Computed values

When monoclinic Y4ZnSe2 [C2/m, #12] is calculated with r2SCAN+rVV10, the energy above hull is 106 meV/atom, the cohesive energy is 4.70 eV/atom, the states at Fermi level is 0.60 per eV per atom, the unenhanced Sommerfeld coefficient is 9.94 mJ/(mol K²) and the density is 5.31 g/cm³. When Co2Ni4Rh3 [P-1] is calculated with r²SCAN, the energy above hull is 21 meV/atom, the cohesive energy is 4.92 eV/atom, the states at Fermi level is 0.90 per eV per atom, the unenhanced Sommerfeld coefficient is 19.08 mJ/(mol K²) and the density is 10.26 g/cm³. When Y2Ru5Al9 [I4/mmm] is calculated with r²SCAN, the energy above hull is 4 meV/atom, the cohesive energy is 5.23 eV/atom, the states at Fermi level is 0.16 per eV per atom, the unenhanced Sommerfeld coefficient is 6.1 mJ/(mol K²) and the density is 6.11 g/cm³. We ran r²SCAN on ThCo5 [P6/mmm] and found that its energy above hull is 39 meV/atom, its cohesive energy is 4.96 eV/atom, its states at Fermi level is 0.92 per eV per atom, its unenhanced Sommerfeld coefficient is 12.96 mJ/(mol K²), its density is 10.31 g/cm³ and its formation energy with spin-orbit coupling is -0.051 eV/atom. In experiments on ThCo5 (P6/mmm), the formation enthalpy is -102 kJ/mol (high-temperature direct synthesis calorimetry).